Simulation summary

CdMgCs₄Ge₂ (C2/m)
functional: r²SCAN+rVV10
theoretical band gap: 0.43 eV

Ru₂CuKO₈ (R3̄)
functional: HSE06
theoretical band gap: 0.42 eV

weberite-type TaY₃O₇ (C222₁)
functional: GW (G₀W₀@r²SCAN)
theoretical band gap: 5.83 eV

ordered Cd₀.₅Zn₀.₅Te (P4̄m2)
functional: HSE06
theoretical band gap: 1.82 eV

ordered In₀.₅Al₀.₅As (P3m1)
functional: HSE06
theoretical band gap: 1.37 eV

Cu₂CeBa₂Se₅ (C2/m)
functional: HSE06
theoretical band gap: 1.09 eV

Zn₃Hg₂MgS₆ (Pmm2), P = 2 GPa
functional: GW (G₀W₀@HSE06)
theoretical band gap: 2.42 eV

MoNa₂F₈ (P1)
functional: HSE06
theoretical band gap: 4.43 eV

LuCl₃ (lutetium trichloride) (Pmmn)
functional: optPBE-vdW
theoretical band gap: 3.66 eV

ordered Ba₀.₇₅Sr₀.₂₅ (C2/m)
functional: SCAN+rVV10
theoretical band gap: 0.00 eV

Hf₃PaNa₄S₈ (R3̄m)
functional: r²SCAN
theoretical band gap: 0.00 eV

ordered In₀.₅Ga₀.₅F₃ (R3̄)
functional: r²SCAN
theoretical band gap: 5.53 eV

WNaSbO₆ (Imma)
functional: HSE06
theoretical band gap: 4.35 eV

Ag2BeSnSe4 (I-42m)
functional: HSE06
theoretical band gap: 0.71 eV

NbBa₂TlO₆ (I4/m)
functional: HSE06
theoretical band gap: 3.55 eV

orthorhombic aluminium tungstate
functional: PBE0
theoretical band gap: 6.97 eV

Sn₃Rh₇ (C2/m)
functional: PBEsol
theoretical band gap: 0.00 eV

pyrochlore Sc2Si2O7 (Fd-3m)
functional: HSE06
theoretical band gap: 5.68 eV

BiBa₂Br (R3̄m)
functional: HSE06
theoretical band gap: 1.30 eV

P₅N₅Br₁₀ (P1̄)
functional: HSE06
theoretical band gap: 4.59 eV

Au5Sb (C2/m)
functional: HSE06
theoretical band gap: 0.00 eV

BiCa₂K₂Sb (P4mm)
functional: HSE06
theoretical band gap: 1.84 eV

GaIn₂Cd₃P₃Se₃ (Cm), P = 2 GPa
functional: r²SCAN
theoretical band gap: 1.15 eV

normal spinel zinc iron oxide, structure optimized with r2SCAN+U
functional: HSE06
theoretical band gap: 2.84 eV
lab value: optical gap = 1.9 eV (spinel, indirect)

PuLaKCl₆ (P3̄1c)
functional: HSE06
theoretical band gap: 1.61 eV

Zn₂Sr₂Si (C2/m)
functional: r²SCAN
theoretical band gap: 0.00 eV

SiS2 (P42/nmc)
functional: r²SCAN+rVV10
theoretical band gap: 1.90 eV

SnInCu₂Pd₂ (I4mm)
functional: HISS
theoretical band gap: 0.00 eV

cubic trihafnium tetranitride (I4̄3d)
functional: GW (G₀W₀@r²SCAN)
theoretical band gap: 1.63 eV
lab value: band gap = 2.05 eV (soft X-ray absorption and emission spectroscopy)

MgBeZnTe3 (P3m1)
functional: HISS+SOC
theoretical band gap: 2.79 eV

FeFr₂Te₂ (Ibam)
functional: r²SCAN+rVV10
theoretical band gap: 0.94 eV

MgHg2ZnSe4 (Aem2)
functional: PBEsol
theoretical band gap: 0.30 eV